ZrMn4In (F-43m, no. 216) (collinear uudd ordering) was studied in DFT-LDA (remark: doubtful), where its volume equals 13.1 Å³ per atom. Within r²SCAN, Fe6CoAl (Cmmm) is found to have a volume of 11.9 Å³ per atom. Within r2SCAN+rVV10, RhPS4 (P-1, no. 2) is found to have a volume of 21.5 Å³ per atom. Within r²SCAN, La2BiSbO4Se2 (Amm2, no. 38) is found to have a volume of 19.0 Å³ per atom. CdGa18P18S (R3, no. 146) was studied in r2SCANh, where its volume equals 20.4 Å³ per atom. Within r²SCAN, Nb4Mo9N14 (P63/m) is found to have a volume of 10.6 Å³ per atom. Within r²SCAN, BiScO4 (P2/c, no. 13) is found to have a volume of 12.6 Å³ per atom. FeCo4Ni (P3m1, no. 156) was studied in GGA-PBEsol, where its volume equals 10.5 Å³ per atom. Within GGA-PBEsol, Au6Ag2Ge (Cmmm) is found to have a volume of 17.3 Å³ per atom. Sc2Co3Si (P63/mmc) was studied in r²SCAN, where its volume equals 13.3 Å³ per atom. Experiment gives Sc2Co3Si (P63/mmc) a volume of 13.96 Å³/atom (diffraction). Na2Ti2As2O (I4/mmm, no. 139) was studied in optB88-vdW, where its volume equals 17.9 Å³ per atom. Within r2SCAN+D4, zircon-type LuPO4 (I41/amd, no. 141) is found to have a volume of 11.4 Å³ per atom. In experiments on it, the volume is 11.44 Å³/atom (298 K, diffraction). In4Se5S (Cm) was studied in r2SCAN+D3(BJ), where its volume equals 25.5 Å³ per atom. Within r²SCAN, Y4Al3Sn (Pmm2, no. 25) is found to have a volume of 26.0 Å³ per atom. CuGeP2 (Cm, no. 8) was studied in r²SCAN, where its volume equals 18.6 Å³ per atom. Within r²SCAN, AlPbP (R3m) is found to have a volume of 25.8 Å³ per atom. Within revTPSS, Y2ScInN (P4/mmm, no. 123) is found to have a volume of 20.6 Å³ per atom. Nb5Mn (Cmmm) was studied in PET-OMat-S (machine-learned potential), where its volume equals 17.1 Å³ per atom. D022 NbGa3 was studied in r²SCAN, where its volume equals 15.7 Å³ per atom. Measurements on NbGa3 (I4/mmm) find a volume of 15.69 Å³/atom (diffraction). Ba2YAmO6 (Fm-3m, no. 225) was studied in r²SCAN, where its volume equals 16.3 Å³ per atom. Ti4GaN2 (P63/mmc, no. 194) was studied in r²SCAN, where its volume equals 12.7 Å³ per atom. Ca2ScTaO6 (P4/mmm, no. 123) was studied in WC, where its volume equals 12.7 Å³ per atom. Within PET-OMat-S (machine-learned potential), RbNaCdSe2 (I-4m2, no. 119) is found to have a volume of 30.6 Å³ per atom. Within GGA-PBEsol, Sr2PbS3 (P-3m1, no. 164) is found to have a volume of 26.4 Å³ per atom.